Calculated properties

Bi7SnCu4Ni2 [Pm, No. 6] was studied in DFT (r2SCAN), where its volumetric mass density equals 10.38 g/cm^3, its avg. NN distance r_NN equals 2.677 Å, its length of lattice vector a equals 7.668 Å, its b equals 4.400 Å, its cell parameter along the c axis equals 9.604 Å and its conventional unit cell angle β equals 105.3 deg.
Within HSEsol, the Co2Fe (110) surface [C2/m, No. 12] (film thickness 13.6 Å) is found to have an E_vac − E_F of 4.11 eV.
Within DFT (r2SCAN), GdO(OH) (gadolinium oxyhydroxide) [P21/m, No. 11] is found to have a Bader partial charge averaged over Gd sites of 2.16 e, a Bader partial charge averaged over O sites of -1.36 e and a Bader partial charge averaged over H sites of 0.55 e.
Within DFT (PBEsol), Nb3W4Mo [I4/mmm] (I4/mmm order with 42% unlike pairs) is found to have a near-Fermi-level density of states (DOS, window half-width ≈ 0.4 eV) of 0.514 states/eV per atom and a relative energy vs. P4/mmm ordering of -1.777 meV atom⁻¹.
Within r2SCAN+U, NbMnLaBaO6 [P1, No. 1] is found to have an E_f of -3.17 eV per atom.
Within DFT (r2SCAN), C15 Ir2Y is found to have a mean atomic volume of 17.9 Å³ per atom. Experiment gives it a volume of 17.75 Å³/atom (diffraction).
ordered In0.25Al0.75As0.75P0.25 [Pm, No. 6] was studied in DFT (PBEsol), where its Voigt–Reuss–Hill shear modulus equals 37.24 GPa, its VRH Young's modulus equals 95.11 GPa, its ΔE_mix vs. Pmm2 InAl3As4 and Pmm2 InAl3P4 equals 3.421 meV atom⁻¹, its Poisson's ratio (Hill) equals 0.277, its Vickers hardness (empirical model) equals 5.623 GPa and its longitudinal sound speed in the polycrystalline material equals 5.494 km s⁻¹.
Within r2SCAN with HSE06 band edges, Li on Cd's site in CdBeS2 [Pna21] (in the growth that favours it most) (remark: further charges may be stable) is found to have a formation energy (charge +1, Fermi level at VBM) of 1.15 eV, a formation energy (charge 0, Fermi level at VBM) of 1.13 eV and a formation energy (charge -1, Fermi level at VBM) of 1.58 eV.